* Sn2RuLa4 in C2/m, No. 12: r²SCAN atomic volume 30.9 A^3/atom
* europium digermanide in I4/mmm, No. 139: r²SCAN atomic volume 26.1 A^3/atom
* HfGeTe in P4/nmm, No. 129: PET-OMAD-S (machine-learned potential) atomic volume 20.8 A^3/atom [measured: volume = 21.22 Å³/atom (diffraction)]
* CF5NS2 in P-1: HSE06+D3 atomic volume 15.5 A^3/atom [measured: volume = 15.72 Å³/atom (diffraction)]
* Na4Pu3WN8 in C2/m: r²SCAN atomic volume 13.7 A^3/atom
* ZnY2Ge2 in P4/mbm, No. 127: r²SCAN atomic volume 21.2 A^3/atom
* Mn6Mo2VSi3 in C2/m, No. 12: GGA-PBEsol atomic volume 11.5 A^3/atom
* Zr5Sb3As in P6_3/mcm, No. 193: r²SCAN atomic volume 21.3 A^3/atom
* Co2CaAs2 in I4/mmm, No. 139: GGA-PBEsol atomic volume 15.7 A^3/atom
* Al3Cu2RhZr3 in P-62m, No. 189: MS2 atomic volume 16.7 A^3/atom
* SnSi3 in P3m1, at 2 GPa: GFN1-xTB (tight binding) atomic volume 23.5 A^3/atom
* GaLiSi2As4 in I-4, No. 82: r²SCAN atomic volume 21.6 A^3/atom
* tetragonal cesium lead bromide: GGA-PBEsol atomic volume 39.3 A^3/atom [measured: CsPbBr3 (Pnma): volume = 39.83 Å³/atom (diffraction)]
* Ag5In in P-6m2: r²SCAN atomic volume 18.3 A^3/atom
* ordered BaI0.5Cl1.5 in P-4m2, No. 115: r2SCAN+rVV10 atomic volume 36.1 A^3/atom
* Au2CuPS4 in P1, No. 1: r²SCAN atomic volume 20.4 A^3/atom
* AlMoTaTi in Pmmm, No. 47: HSE atomic volume 16.2 A^3/atom
* BiSnAu in F-43m, No. 216: GGA-PBEsol atomic volume 26.5 A^3/atom
* HgCd2SnS4 in I-42m, No. 121: HSE atomic volume 27.6 A^3/atom
* Ir4LaSi2 in P4_2/mnm, No. 136: r²SCAN atomic volume 16.3 A^3/atom
* NiW3MoSi7 in Pmm2, No. 25: GGA-PBEsol atomic volume 15.0 A^3/atom
* Rb2PoI6 in I4/m, No. 87: r2SCAN+rVV10 atomic volume 43.7 A^3/atom
* KNaCa2Re2O10 in P4/nmm: r²SCAN atomic volume 17.3 A^3/atom
* Sc3Sb2 in R-3m: GGA-PBEsol atomic volume 24.8 A^3/atom
* Ba2NbO3N in Immm: r²SCAN atomic volume 16.3 A^3/atom
* kagome iron monostannide in P6/mmm, No. 191: r²SCAN atomic volume 18.4 A^3/atom [measured: volume = 18.15 Å³/atom (diffraction)]
* Sn4Cu3Au in P-3m1, No. 164, uniaxially strained by +0.5% along [11-20]: r²SCAN atomic volume 19.7 A^3/atom
* Sr2AgAuNi2Si4 in C222: SevenNet-l3i5 (machine-learned potential) atomic volume 18.5 A^3/atom
* BaCeBr6 in Cc: r2SCAN+rVV10 atomic volume 37.5 A^3/atom
* BeNaAs in P4/nmm, No. 129: r2SCANh atomic volume 17.1 A^3/atom [measured: BeNaAs (P63/mmc): volume = 18.85 Å³/atom (diffraction)]
* beta-lead(II) oxide in Pbcm, No. 57: rev-vdW-DF2 atomic volume 19.6 A^3/atom [measured: volume = 19.08 Å³/atom (diffraction)]
* Nb3Te4 in P6_3/m, No. 176: r2SCAN+rVV10 atomic volume 26.0 A^3/atom [measured: volume = 25.69 Å³/atom (diffraction)]